[r2SCAN] BaRuZnH6 (Fdd2), no spin: computed least direct gap = 1.60 eV
[HSE06] Sn4OSe3 (Pmn21): computed band gap = 0.50 eV
[LDA] LiNa7S4 (P-43m): bulk modulus = 34 GPa
[AM05] Sc2O2Se (I4/mmm), I_Se center, 1/5 substitution: computed widest gap near the Fermi level = 1.218 eV, computed gap between filled and empty levels = 0.000 eV
[r2SCAN] Zr3NiSbTe5 (P-1): density = 6.01 g/cm³, cohesive energy = 4.43 eV/atom, states at Fermi level = 0.308 per eV per atom
[r2SCAN, for the best-conducting or the mean polarisation] MgHgPb (P4mm): energy of the lowest plasmon for the best-conducting or the mean polarisation = 10.72 eV
[LDA] 3R-MoS2 (R3m), sheet, 1 layer: cleavage energy = 0.33 J/m²
[Vashishta (force field)] InP, at 2 GPa: volume = 24.6 Å³ per atom; vs observed: InP (F-43m) at ambient pressure: volume = 25.03 Å³/atom (diffraction)
[GFN1-xTB (tight binding)] Al2PAs (R-3m): bulk modulus = 88 GPa
[r2SCAN+rVV10] AcCl3 (P63/m): computed least direct gap = 5.58 eV
[r2SCAN+rVV10] BiCa2Cl (R-3m) (remark: without LO-TO splitting): highest zone-center phonon = 203 cm⁻¹
[r2SCAN] LuTiNbO6 (R3): volume = 13.2 Å³ per atom
[PBE] Mn2Na2S3 (P21/m): computed band gap = 1.12 eV
[GLLB-SC] PtHfSi (F-43m), +2.4% biaxial strain parallel to (001): computed smallest direct gap = 2.317 eV
[PBE] CaLiAs (Pnma): computed band gap = 1.18 eV
[HSE06] HgBF4 (C2/m) (remark: without LO-TO splitting): highest zone-center phonon = 1116 cm⁻¹